First-principles data

Within r²SCAN, In₂SbN (Pna2₁, No. 33) is found to have a shear modulus of 34 GPa and a Young's modulus of 88 GPa.

Within r²SCAN+rVV10, Ce₃Al₂I₂(201̄) (C2/m, No. 12) (outermost layer I, subsurface Ce) is found to have a moment within spheres of topmost atoms (Ce) of 1.16 μB.

Within r²SCAN, ScCrRh₂ (P4/mmm, No. 123) is found to have a states at the Fermi level per eV per atom of its element (Sc 3d) of 0.16, a states at the Fermi level per eV per atom of its element (Cr 3d) of 0.80 and a states at the Fermi level per eV per atom of its element (Rh 4d) of 0.67.

Within r²SCAN+rVV10, C₃H₉N₉O₂ (P2₁, No. 4) is found to have an elastic constant (C46) of -0.9 GPa.

A vanadium substitutional on zinc in Zn₃BeSe₄ (I4̄2m, No. 121) (4d position, fractional coordinates 0, 0.5, 0.25) was studied in r²SCAN with HSE06 band edges, where its transition level above valence band (+1/0) equals 1.49 eV and its transition level below conduction band (+1/0) equals 1.49 eV.

Zr₃Rh₂PtAl₃ (P6̄2m, No. 189) was studied in r²SCAN, where its interband ε2 (0.5 eV) equals 52, its interband ε2 (0.75 eV) equals 19, its interband ε2 (1 eV) equals 20, its interband ε2 (1.25 eV) equals 28, its interband ε2 (1.5 eV) equals 30 and its interband ε2 (2 eV) equals 29.

Within r²SCAN+rVV10, SeO2 (P42/mbc) (at 300 K) is found to have a median free path (heat carriers) of 7.2 nm, a median speed (heat carriers) of 2.3 km/s and a median lifetime (heat carriers) of 3.5 ps.

Within revPBE+D3, TaPt3 (P21/m) is found to have a volume of 15 Å³ per atom. In experiments on it, the volume is 15.35 Å³/atom (diffraction).